Computed values

| Crystal | Symmetry | Case | Theory | Result | lab value |
|---|---|---|---|---|---|
| orthorhombic YPdSi2(150) slab | Cmcm | - | r²SCAN+rVV10 | vacuum work function 4.17 eV | - |
| NpBr3Cl | Pmma | - | r²SCAN+rVV10 | E_form -1.73 eV/atom | - |
| Ca3MgSn | Cmcm | - | DFT (r2SCAN) | Fermi-level density of states 0.45 per eV per atom | - |
| cubic Bi5S8 | F-43m | - | hybrid DFT (HSE06) | computed energy band gap 0.00 eV | - |
| trigonal CaInSiH | P3m1 | - | hybrid DFT (HSE06) | computed minimum direct energy gap 1.724 eV | - |
| triclinic Fe5(PO4)4(01-1) slab | P-1 | FeO-terminated, with O beneath | r²SCAN+U | specific surface energy 0.80 J/m2 | - |
| orthorhombic OsB2 | - | - | vdW-DF-cx | incompressibility 320 GPa | bulk modulus 343 GPa (equation of state) |
| monoclinic Ag8Cd4SnSi3Te8Se8 | C2 | - | DD-r²SCANH with spin-orbit coupling | computed energy band gap 1.13 eV | - |